First-principles data

r²SCAN+rVV10 run on Li5MgSnSb (space group R3m) finished: E_compound − E_competing phases = 16 meV atom⁻¹
PBEsol run on zinc-blende GaSb (space group F-43m), -1% biaxial strain in the (001) plane (remark: doubtful: the gap is so narrow that the bands may be crossed or inverted) finished: calculated lowest direct band-gap energy E_dir = 0.059 eV [experimental value: unstrained GaSb (F-43m): band gap = 0.8 eV (80 K, optical absorption edge)]
r²SCAN+rVV10 run on B2 KI finished: crystallographic density Dx = 3.62 g cm⁻³, E_compound − E_competing phases = 41 meV atom⁻¹, cohesive energy Ec = 2.84 eV per atom [experimental value: KI (Fm-3m): cohesive energy = 125.1 kcal/mol; KI (NaCl type, Fm-3m): density = 3.12 g/cm³]
SevenNet-0 (machine-learned potential) run on SnGeSi2O8 (space group Pm) finished: E_f = -2.06 eV per atom
r²SCAN+rVV10 run on monoclinic SnCl₂ (space group #6) finished: V/N = 26.0 Å³ per atom [experimental value: SnCl2 (Pnma): volume = 26.49 Å³/atom (diffraction)]
HSE06 run on hexagonal CsCdP (space group #187) finished: magnetic moment = 0.00 μB/atom
PET-OMat-S (machine-learned potential) run on tetragonal TiTaCu₂ (space group #123), lattice fixed to that of TiTaRu₂ finished: minimum optical phonon frequency ω_min at the Γ point (imaginary modes negative) = 112.7 cm-1
r²SCAN+rVV10 run on rhombohedral Cs₂OsO₄Cl₂ (space group #160) finished: magnetic moment = 0.00 μB/atom
r²SCAN run on monoclinic TaSe₃ (space group #11) finished: crystallographic density Dx = 7.86 g cm⁻³, E_compound − E_competing phases = 46 meV atom⁻¹, cohesive energy Ec = 4.59 eV per atom, electronic density of states at the Fermi level N(EF) = 0.25 per eV per atom
r²SCAN+U+rVV10 run on monoclinic Li₂MnF₄ (space group #15) finished: crystallographic density Dx = 3.23 g cm⁻³, E_compound − E_competing phases = 41 meV atom⁻¹
r²SCAN run on TlInTe2 (space group Fd-3m) finished: calculated band gap Eg = 0.00 eV [experimental value: TlInTe2 (I4/mcm): band gap = 0.86 eV (indirect)]
PBEsol run on rock-salt SrTe (space group #225) finished: V/N = 36.2 Å³ per atom